Calculated properties

compound; space group; system; experiment; theory; result
Ba2CaOsO6; Fm-3m; -; -; r²SCAN; "B/G 2.03; longitudinal wave velocity 5.51 km s⁻¹; transverse speed of sound 3.00 km s⁻¹; Debye velocity 3.35 km s⁻¹; Debye temperature θ_D 407 K; κ_min 1.1 W/(m·K)"
ScCoIrB2; I-4m2; -; -; r²SCAN; "R at λ = 450 nm 48 %; R at λ = 550 nm 53 %; R at λ = 633 nm 51 %; R at λ = 650 nm 51 %"
monoclinic Cl₆CoRbRh; #5; -; -; r2SCAN+U+rVV10; "⟨q_Bader⟩(Rb) 0.89 e; ⟨q_Bader⟩(Co) 1.27 e; ⟨q_Bader⟩(Rh) 1.04 e; ⟨q_Bader⟩(Cl) -0.53 e"
monoclinic NaNpO₄Rb₂; #10; -; -; HSE; theoretical minimum vertical gap between the valence and conduction bands 3.47 eV
rhombohedral Bi₂S₄Sr₃Te₂; #166; temp. 300 K; -; r2SCAN+rVV10; "frequency at 50% cumulative lattice thermal conductivity 36 cm⁻¹; frequency at 90% cumulative lattice thermal conductivity 110 cm⁻¹"
tetragonal C₅N₄; #82; -; -; r²SCAN; "ρ_calc 3.59 g cm⁻³; signed distance to the hull of all other phases (positive above) 418 meV per atom; atomization energy per atom 5.95 eV/atom"
rhombohedral Fe₄Rh; #166; -; -; r²SCAN; "logarithmic derivative of the magnetic moment with respect to volume 0.34; inverse volume compressibility 201 GPa"
monoclinic Cs₃Sc₂Te₆Y; #12; -; -; r2SCAN+rVV10; average volume per atom 36.6 Å^3/atom
tetragonal K₁₁LiMn₄O₁₆; #121; -; volume 16.95 Å³/atom (diffraction); r2SCAN+U; average volume per atom 16.7 Å^3/atom
hexagonal B₃Fe₂; #194; -; -; r²SCAN; ρλ along the worst axis 24.9 ×10⁻¹⁶ Ω m²
cubic Ca₆IrSr₂; #225; -; -; r²SCAN; avg. Im ε_inter for λ from 800 to 2500 nm 26
tetragonal FeNi₄Zn₃; #123; -; -; GGA-PBEsol; magnetization M 0.41 μ_B/atom
tetragonal Ni₂SnY₂; #127; -; -; r²SCAN; DOS at E_F with SOC 0.53 per eV per atom
Mg3Rh2Si; Fd-3m; -; -; r²SCAN; average volume per atom 16.1 Å^3/atom
Ba2AgPuO6; C2/m; -; -; r²SCAN; unsigned on-site spin magnetic moment (Pu, w/ SOC) 1.13 Bohr magnetons
K2CoO2; P21/c; -; -; r2SCAN+U; "B/G 2.56; longitudinal wave velocity 4.26 km s⁻¹; transverse speed of sound 2.16 km s⁻¹; Debye velocity 2.42 km s⁻¹; Debye temperature θ_D 270 K; κ_min 0.67 W/(m·K)"